Computed values

r2SCAN gives BaRhPdAs2 (space group No. 139) a ρ of 7.50 g cm⁻³, a cohesive energy per atom of 4.35 eV atom⁻¹ and a density of states at the Fermi level of 0.472 per eV per atom.
HSE06 gives CaMgP2Se6 (space group No. 146) a calculated E_gap of 3.08 eV.
r2SCAN predicts that Y2AlH2 (space group No. 139) has a phonon-limited resistivity at 300 K along the most conductive direction (r2SCAN) of 17.48 micro-ohm cm.
RPBE+D3 predicts that a nanosheet of Sb2Se3 (space group No. 62) (1-layer slab) (remark: doubtful) has a m_h* (harmonic average over directions) of 0.655 m_e.
Measurements on Th (Fm-3m) find a cohesive energy of 5.97 eV per atom (heat of sublimation). Measurements on Th (fcc (α), Fm-3m) find a density of 11.7 g/cm³. r2SCAN predicts that fcc Th (non-spin-polarized) has a ρ of 12.04 g cm⁻³, a cohesive energy per atom of 5.94 eV atom⁻¹ and a density of states at the Fermi level of 1.155 per eV per atom.
When Mg2SiO4 (Fd-3m) is measured, the volume is 9.36 Å³/atom (diffraction). LDA+U predicts that ringwoodite (Mg2SiO4) has a volume of 9.1 Å3/atom.
Experiment gives TiAl (tetragonal P4/mmm) a = 2.831, c = 4.067 Å (phase in multiphase Ta-doped Ti-Al alloy, XRD Rietveld refinement). Experiment gives TiAl (γ, P4/mmm) a density of 3.83 g/cm³. PBEsol gives γ-TiAl (space group P4/mmm) an a-axis lattice constant of 2.798 Å, a cell length c of 4.031 Å, a ρ of 3.939 g cm⁻³, an average distance from each atom to its closest neighbor of 2.798 Å and a mean nearest-neighbour (NN) distance of titanium for a coordination number of 12 of 2.815 Å.
Measurements on In (I4/mmm) at ambient pressure find a volume of 26.14 Å³/atom (diffraction). PET-OMAD-S (machine-learned potential) gives In (space group No. 139) (at 1.5 GPa) (remark: doubtful) a volume of 24.8 Å3/atom.